First-principles data

r2SCAN+rVV10 run on Ca-Mg-Bi compound CaMg2Bi2 in P-3m1 finished: energy above the hull (EAH) = 0.0 meV atom⁻¹, cohesive energy E_c = 2.89 eV atom⁻¹, mass per unit volume = 5.66 g/cm3, ΔH_f (incl. SOC) = -0.669 eV atom⁻¹; vs lab value: density 5.8 g/cm³ (Al2CaSi2 type, direct density measurement)
r2SCAN meta-GGA run on BaPt2As2 in P21/m finished: absorption cross section per unit volume of a small sphere in water from 400 to 700 nm = 21 μm²/μm³, absorption cross section per unit volume of a small sphere in water from 700 to 1350 nm = 7.7 μm²/μm³
r2SCAN+U run on Li4V2OF7 in Cm finished: energy above the hull (EAH) = 60 meV atom⁻¹, mass per unit volume = 3.15 g/cm3
OFR2 run on rubidium mercury thallium chloride RbHgTlCl6 in P312 (remark: doubtful) finished: m_h* (harmonic average over directions) = 4.112 m0
r2SCAN+rVV10 run on C5H4ClIN4O in P2_1/c finished: atomic volume = 12.3 Å3/atom; vs lab value: volume 12.78 Å³/atom (125 K, diffraction)
r2SCAN+rVV10 run on Ag2GaTe3 in Cc finished: electric field gradient (EFG) V_zz at gallium nuclei = -2.24 ×10²¹ V/m², EFG asymmetry (Ga) = 0.86, modulus of the gallium nuclear quadrupole coupling e²Qq/h = 9.27 MHz, position of the highest-frequency peak in the gallium NQR spectrum = 5.18 MHz
r2SCAN meta-GGA run on Mo-Pd-Au compound MoPd2Au in P4/mmm finished: K_0 = 197 GPa
r2SCAN meta-GGA run on scandium vanadium germanide ScVGe in P4/nmm finished: mean imaginary dielectric constant ε₂ due to interband transitions at wavelengths of 800 to 2500 nm = 23
r2SCAN meta-GGA run on Ag-Au-Sn compound AgAu4Sn in C2/m finished: absorption cross section per unit volume of a small sphere in water from 400 to 700 nm = 20 μm²/μm³, absorption cross section per unit volume of a small sphere in water from 700 to 1350 nm = 2.6 μm²/μm³
r2SCAN meta-GGA run on Fe-Co-Ni-Pd compound FeCo2NiPd in P-1 finished: computed band gap = 0.00 eV
HSE06+D3 run on ScSbSe3 in P2_1/m, nanosheet, 2 layers finished: computed band gap = 1.22 eV
r2SCAN meta-GGA run on BaGeO2S in Cmcm finished: electric field gradient (EFG) V_zz at barium nuclei = -5.09 ×10²¹ V/m², EFG asymmetry (Ba) = 0.61, modulus of the barium nuclear quadrupole coupling e²Qq/h = 29.0 MHz, position of the highest-frequency peak in the barium NQR spectrum = 15.4 MHz, electric field gradient (EFG) V_zz at germanium nuclei = 3.73 ×10²¹ V/m², EFG asymmetry (Ge) = 0.51
r2SCAN+rVV10 run on strontium tin telluride SrSn3Te4 in P4/mmm finished: magnetic moment = 0.00 μB/atom
r2SCAN, harmonic run on Nb3P in I-4 finished: lowest Γ-point optical phonon frequency (r2SCAN, negative if imaginary) = 95 1/cm, largest vibrational wavenumber at the Brillouin-zone centre (r2SCAN, LO shift omitted) = 383 1/cm, lowest wavenumber of the cell-doubling phonons calculated with r2SCAN (negative if imaginary) = 56 1/cm, phonon ω_min (r2SCAN, negative if imaginary, else 0) = 0 1/cm, highest phonon frequency calculated with r2SCAN = 384 1/cm, mean phonon wavenumber at the r²SCAN level = 209 1/cm
DFT (PBEsol) run on GeSn2C3 in P3m1 finished: electron band mass = 0.13 m0
r2SCAN+U run on AlCrGeO6 in P4_2nm, at 300 K finished: force from third-order IFCs as % of that from second-order IFCs at classical thermal displacements = 14, four-phonon share of heat-carrying phonon scattering in per cent = 3, 100 × κ_C/(κ_P + κ_C) = 3
r2SCAN meta-GGA run on Li-Mg-Ni compound Li2MgNi in F-43m, (110) face, no spin finished: E_surf = 0.88 J m-2
HSE06+BSE run on strontium lanthanum zinc oxide SrLa2ZnO5 in I4/mcm (remark: doubtful) finished: E_B of the lowest-lying direct exciton = 0.441 eV, RI at 589 nm (incl. excitons) = 2.126
r2SCAN+rVV10 run on amorphous C35Si31H18N16 at 2.638 g/cm³ (remark: a learned potential made the glass; this method failed its lab check; its conductivities tend to be low) finished: Allen-Feldman thermal conductivity at 600 K = 1.38 W/m·K
PET-MAD-S 1.6 (machine-learned potential) run on Al5P3Se3 in Pmm2 (remark: without LO-TO splitting) finished: highest phonon wavenumber at q = 0 (without LO–TO splitting) = 462 1/cm
r2SCAN meta-GGA run on B19 MoIr finished: K_0 = 332 GPa
r2SCAN meta-GGA run on Ti-Cr-Ir compound Ti2CrIr in P4/mmm finished: C11 = 322 GPa, C12 = 130 GPa, C13 = 113 GPa, C33 = 327 GPa, C44 = 107 GPa, C66 = 104 GPa
HSE06 hybrid DFT run on Rb2Cu2PdBr6 in C2/m finished: computed minimum direct energy gap = 1.81 eV, computed electronic band gap E_g with SOC included = 1.66 eV
r2SCAN+rVV10 run on WMoSe3S in P-6m2, at 600 K finished: median mean free path of heat-carrying phonons = 89 nm, median heat-carrier speed = 2.8 km/s, median phonon scattering time for heat-carrying modes = 25 ps